1. CaSiO3-walstromite, Si self-interstitial: r2SCAN with HSE06 band edges ZPL energy for hole capture by the 0 charge state 4.10 eV, reorganization energy for hole capture by the q = 0 defect 1.73 eV, average phonon energy for hole capture in charge state 0 58 meV, classical barrier height Eb for nonradiative h⁺ capture at q = 0 0.82 eV, PL peak position for radiative hole capture by the 0 charge state 2.38 eV, luminescence band width at 300 K for capture of a hole by the defect with charge 0 0.83 eV
2. orthorhombic InGa6As5Bi2 in Imm2, (001) in-plane biaxial strain of +2.25%: PET-MAD-S 1.6 (machine-learned potential) E_strain 6.900 meV atom⁻¹, average of the two in-plane principal stresses (tension taken as positive) 1.863 GPa
3. orthorhombic GaAu6Ag in Amm2: r²SCAN modulus of elasticity in shear 15.3 GPa, elastic modulus (E) 44.2 GPa, Poisson's ratio 0.45, volumetric mass density 16.3 g/cm^3, bulk modulus of elasticity 136 GPa, elastic anisotropy index Aᵁ 1.4
4. tetragonal Ba2SeH2 in I4/mmm: PET-MAD-S 1.6 (machine-learned potential) mean atomic volume 24 A^3/atom
5. monoclinic Tl4LiBr3I2 in C2/m: rev-vdW-DF2 hole effective mass (harmonic mean over directions) 0.562 mₑ
6. monoclinic C13H10BF2N3 in Cc: r2SCAN + SOC VB spin splitting 0.00 meV, conduction-electron spin splitting 0.00 meV
7. monoclinic KFeBP2O9H in P2_1/c: r2SCAN+U shifted to the HSE06 gap b-axis refractive index at 589 nm 1.64, index of refraction at 589 nm along a principal axis tilted 6° from a 1.66, n (λ = 589 nm, E nearly ⊥ ab) 1.68
8. Fe2Rh3Cu in P-3m1: MACE-MPA-0 (machine-learned potential) lowest zone-center optical phonon frequency (negative if imaginary) 72.18 1/cm
9. orthorhombic FeSi2: vdW-DF3-opt2 formation energy from the elements -0.5 eV/atom; vs expt.: formation enthalpy -81.2 kJ/mol (298 K)
10. rhombohedral InAgS2 in R-3m: PET-MAD-S 1.6 (machine-learned potential) mean atomic volume 20 A^3/atom; vs expt.: volume 19.76 Å³/atom (diffraction)
11. orthorhombic IrY4Te in Pnma: r²SCAN calculated band gap including spin-orbit coupling 0.00 eV
12. W15NiRu48 in Fmm2, dilute Ni solute: r²SCAN (remark: with the Ni on Ru) solution energy E_sol of the solute -0.12 eV, enthalpy of solution of the dopant at saturation -0.03 eV, dopant relaxation volume -2.8 Å3, binding energy E_bind between a dopant atom and a vacancy 0.01 eV
13. cubic CdPo in F-43m: HSE06+D3 net magnetization 0.0 μB per atom
14. 27R-SiC, ε = +2% along [0001], all other strain components zero: PBEsol ε(0) 11; vs expt.: unstrained SiC (phase not stated, 6-layer polytype): static permittivity 9.7 (given for both 3C and 6H polytypes)
15. wolframite NbInO4, neutral Nb vacancy, Nb-rich regime: r²SCAN formation energy without structural relaxation 18.80 eV, total magnetic moment change ΔM 1 Bohr magnetons
16. InMo3Se3 in P63/m: r2SCAN+rVV10 ε″ (interband, 3 eV) 17, ε″ (interband, 5 eV) 15